DFT results

Task: estimate the PBEsol result for Sr2AlSiC6 (space group P-6m2).
Answer: enthalpy of formation -0.23 eV/atom

Task: estimate the r2SCAN result for Cd3La (space group Fm-3m, no. 225).
Answer: enthalpy of formation -0.36 eV/atom

Q: What does optB86b-vdW give for As2K2Pt (space group Cmcm, no. 63)?
A: The enthalpy of formation is -0.52 eV/atom.

Q: What does r2SCAN give for CsNa2 (space group I4/mcm, no. 140)?
A: The enthalpy of formation is 0.04 eV/atom.

Q: What does optB86b-vdW give for CuI (space group P-3m1)?
A: The enthalpy of formation is -0.12 eV/atom.
As measured, CuI (F-43m) has a formation enthalpy of -67.77 kJ/mol (powder, 298.15 K, assessed thermochemical data).

Q: What does r2SCAN+rVV10 give for Pr2Pt3Sr (space group Cmcm, no. 63)?
A: The enthalpy of formation is -1.05 eV/atom.

Task: estimate the r2SCAN result for As2Ca2Hg (space group I4/mmm, no. 139).
Answer: enthalpy of formation -0.96 eV/atom

Task: estimate the r2SCAN result for CuF5KLi2 (space group Amm2, no. 38).
Answer: enthalpy of formation -2.66 eV/atom

Task: estimate the r2SCAN+rVV10 result for KSb3Zn4 (space group P4/mmm, no. 123).
Answer: enthalpy of formation -0.19 eV/atom

Q: What does r2SCAN+rVV10 give for CuF4Mn (space group Pmc21, no. 26)?
A: The enthalpy of formation is -2.26 eV/atom.

Q: What does r2SCAN give for AlSi2Yb2 (space group Immm, no. 71)?
A: The enthalpy of formation is -0.59 eV/atom.

Q: What does r2SCAN+rVV10 give for LiSr2Sn3 (space group Pmmn)?
A: The enthalpy of formation is -0.68 eV/atom.

Task: estimate the r2SCAN+rVV10 result for AsKTc (space group P4/nmm, no. 129).
Answer: enthalpy of formation -0.31 eV/atom

Task: estimate the r2SCAN result for NiPt2Zr (space group I4/mmm, no. 139).
Answer: enthalpy of formation -0.87 eV/atom

Q: What does PET-OMat-S (machine-learned potential) give for Ga2LiSn (space group Fm-3m, no. 225)?
A: The enthalpy of formation is -0.09 eV/atom.

Q: What does PET-OMAD-S (machine-learned potential) give for NaZn3 (space group Pm-3m)?
A: The enthalpy of formation is 0.16 eV/atom.